* K1 O6 Rb1 V2 (#15): DFT (r2SCAN) field gradient Vzz (Rb) -3.85 ×10²¹ V/m², field gradient's asymmetry (Rb) 0.96, quadrupole coupling size (Rb) 12.4 MHz, highest NQR line (Rb) 7.10 MHz, field gradient Vzz (K) 1.10 ×10²¹ V/m², field gradient's asymmetry (K) 0.89
* C2 O1 Ti6 (#136): DFT (r2SCAN) field gradient Vzz (C) 0.53 ×10²¹ V/m², field gradient's asymmetry (C) 0.32, field gradient Vzz (O) -0.19 ×10²¹ V/m², field gradient's asymmetry (O) 0.20, quadrupole coupling size (O) 0.115 MHz, highest NQR line (O) 0.034 MHz
* Y2Ni4IrGe3 (P-4m2): DFT (r2SCAN) field gradient Vzz (Y) -2.01 ×10²¹ V/m², field gradient's asymmetry (Y) 0.15
* Ge1 In1 La1 Mg2 (#107): DFT (r2SCAN) field gradient Vzz (Ge) 7.04 ×10²¹ V/m², field gradient's asymmetry (Ge) 0.00, quadrupole coupling size (Ge) 33.4 MHz, highest NQR line (Ge) 5.56 MHz
* Ag1 In1 Mg2 (#123): DFT (r2SCAN) field gradient Vzz (In) -1.87 ×10²¹ V/m², field gradient's asymmetry (In) 0.00, quadrupole coupling size (In) 34.8 MHz, highest NQR line (In) 5.80 MHz
* Mg4 N8 Ta3 Zr1 (#166): DFT (r2SCAN) field gradient Vzz (Zr) -0.45 ×10²¹ V/m², field gradient's asymmetry (Zr) 0.00, quadrupole coupling size (Zr) 1.92 MHz, highest NQR line (Zr) 0.577 MHz, field gradient Vzz (Ta) -5.61 ×10²¹ V/m², field gradient's asymmetry (Ta) 0.79
* Ir1 Mg1 Rh2 (#44): DFT (r2SCAN) field gradient Vzz (Mg) 1.54 ×10²¹ V/m², field gradient's asymmetry (Mg) 0.11, quadrupole coupling size (Mg) 7.40 MHz, highest NQR line (Mg) 2.22 MHz, field gradient Vzz (Rh) 2.12 ×10²¹ V/m²
* Ca2 Ga1 In1 S5 (#36): DFT (r2SCAN) field gradient Vzz (In) 2.82 ×10²¹ V/m², field gradient's asymmetry (In) 0.42, quadrupole coupling size (In) 52.7 MHz, highest NQR line (In) 8.65 MHz, field gradient Vzz (Ga) -4.02 ×10²¹ V/m², field gradient's asymmetry (Ga) 0.64
* In2 Pd3 Pt3 (#47): DFT (r2SCAN) field gradient Vzz (In) -1.04 ×10²¹ V/m², field gradient's asymmetry (In) 0.87, quadrupole coupling size (In) 19.5 MHz, highest NQR line (In) 3.04 MHz
* Li1 Mn1 Rb1 Se2 (#119): r2SCAN+rVV10 field gradient Vzz (Rb) -0.63 ×10²¹ V/m², field gradient's asymmetry (Rb) 0.01, quadrupole coupling size (Rb) 2.04 MHz, highest NQR line (Rb) 1.02 MHz, field gradient Vzz (Li) 0.00 ×10²¹ V/m², field gradient Vzz (Mn) 1.70 ×10²¹ V/m²
* H1 Sc1 Sn1 (#187): DFT (r2SCAN) field gradient Vzz (Sc) 3.72 ×10²¹ V/m², field gradient's asymmetry (Sc) 0.00, quadrupole coupling size (Sc) 19.8 MHz, highest NQR line (Sc) 4.24 MHz, field gradient Vzz (Sn) -32.0 ×10²¹ V/m², field gradient's asymmetry (Sn) 0.00
* Co1 Fe1 O6 Sb1 (#163): r2SCAN+U field gradient Vzz (Co) 12.9 ×10²¹ V/m², field gradient's asymmetry (Co) 0.00, quadrupole coupling size (Co) 131 MHz, highest NQR line (Co) 28.0 MHz, field gradient Vzz (Fe) -1.40 ×10²¹ V/m², field gradient's asymmetry (Fe) 0.00
* BaCa4Mg (P4/mmm): DFT (r2SCAN) field gradient Vzz (Ba) -6.76 ×10²¹ V/m², field gradient's asymmetry (Ba) 0.00, quadrupole coupling size (Ba) 38.6 MHz, highest NQR line (Ba) 19.3 MHz
* scheelite-type strontium molybdate: DFT (r2SCAN) field gradient Vzz (Sr) -3.03 ×10²¹ V/m², field gradient's asymmetry (Sr) 0.00, quadrupole coupling size (Sr) 22.4 MHz, highest NQR line (Sr) 3.73 MHz, field gradient Vzz (Mo) 5.08 ×10²¹ V/m², field gradient's asymmetry (Mo) 0.00; vs lab value: quadrupole coupling 22.8 MHz (for Sr, for ⁸⁷Sr, by nuclear magnetic resonance, on a powder)
* Ca2 Ni4 Rh1 Sb3 (#115): DFT (r2SCAN) field gradient Vzz (Ca) -0.57 ×10²¹ V/m², field gradient's asymmetry (Ca) 0.08, quadrupole coupling size (Ca) 0.563 MHz, highest NQR line (Ca) 0.121 MHz, field gradient Vzz (Rh) 2.00 ×10²¹ V/m², field gradient's asymmetry (Rh) 0.00
* NaBa4Sb3O (I4/mcm): r2SCAN+rVV10 field gradient Vzz (Na) 1.00 ×10²¹ V/m², field gradient's asymmetry (Na) 0.00, quadrupole coupling size (Na) 2.52 MHz, highest NQR line (Na) 1.26 MHz, field gradient Vzz (Ba) 8.69 ×10²¹ V/m², field gradient's asymmetry (Ba) 0.98